Computed values

crystal  space group  system  theory  computed E_g [eV]  experiment
Li₄OF₂  R-3m, no. 166  -  DFT-HSE06  6.5  -
Ti₇Pt  Fm-3m, no. 225  -  AM05  0.0  -
ScSr₂O₃Cl  P4/nmm, no. 129  -  DFT-HSE06  5.5  -
TiTaSn4  I4/mcm  -  DFT-r2SCAN  0.0  -
NiPd3Au3Al  C2/c  -  DFT-r2SCAN  0.0  -
GaIn₂F₅  I4mm, no. 107  -  DFT-HSE06  3.3  -
Y₆Sb₅S  C2/m, no. 12  -  r²SCAN+rVV10  0.0  -
MgCa₂S₃  P-3m1, no. 164  -  GW (G₀W₀@r²SCAN)  4.6  -
TiLu₂O₅  Cmcm, no. 63  -  DFT-r2SCAN  3.3  -
nabimusaite (KCa₁₂Si₄O₂₆S₂F)  -  -  DFT-r2SCAN  5.0  -
VYO₄  P4/nbm, no. 125  -  DFT-r2SCAN  2.6  VYO4 (I41/amd): optical gap = 4.0 eV (approximate absorption edge)
Sc₂Se₃  Fddd, no. 70  biaxial ε_∥ = -1%, (001) plane  DFT-r2SCAN  0.9  unstrained Sc2Se3 (Fddd): band gap = 2.13 eV
NaFeAmWO6  P21  -  r²SCAN+U  0.5  -
AlZnCo₂Rh₂Ti₂  Pmmm, no. 47  -  HSE03  0.0  -
Mn3CuN  P-4m2  on the lattice of Mn3GaN  DFT-HSE06  0.0  -
ZnMgO₂  P3m1, no. 156  -  GW (G₀W₀@r²SCAN)  4.3  ZnMgO2 (alloy, P63mc): band gap = 4.5 eV (film)
hexagonal Ce₂O₃  -  -  DFT-HSE06  3.0  optical gap = 2.4 eV (at an unstated temperature, on a single crystal)
IrFeCu₂O₄  P-3m1, no. 164  -  DFT-HSE06  1.6  -
Rb2CeCl8  C2/m  -  r²SCAN+rVV10  1.5  -
SnAu₂Mg  Pm, no. 6  -  HSE12  0.0  -
ScZrGe4  F-43m  -  DFT-HSE06  0.0  -
pyrochlore Ti₂Gd₂O₇  -  -  DFT-HSE06  4.4  band gap = 3.5 eV (cubic pyrochlore)
W₂AlLiSi₃N₈  P6₃/mmc, no. 194  -  DFT-HSE06  2.6  -
SnSi4  I-4m2  +2% biaxial strain in the (001) plane  mBJ+SOC  0.7  -